Cs$_{4}$Mn$_{2}$PdF$_{12}$ (I4$_{1}$/amd, #141) | r2SCAN+U | electrons per atom (filled shells, F 2p) 5.7 | band centre from the valence band top (filled shells, F 2p) -3.66 eV
alpha-gallium oxide hydroxide (Pnma, #62) | PBE0 | volume 8.2 Å³ per atom; vs observed: volume 8.22 Å³/atom (293 K, diffraction)
Li$_{4}$Fe$_{3}$V$_{3}$Sb$_{2}$O$_{16}$ (P1, #1) | r2SCAN+U | sizes of spin moments (with spin-orbit coupling, Fe) 3.92 μB | sizes of spin moments (with spin-orbit coupling, V) 1.44 μB | net spin moment (with spin-orbit coupling) 9.00 μB per formula unit
Nb$_{2}$O$_{2}$(SO$_{4}$)$_{3}$ (Pna2$_{1}$, #33), nitrogen-for-oxygen substitution, site at 0.21 0.47 0.04, multiplicity 4, Wyckoff letter a | DFT-HSE06 | transition level above valence band (0/-1) 2.28 eV | transition level below conduction band (0/-1) 2.46 eV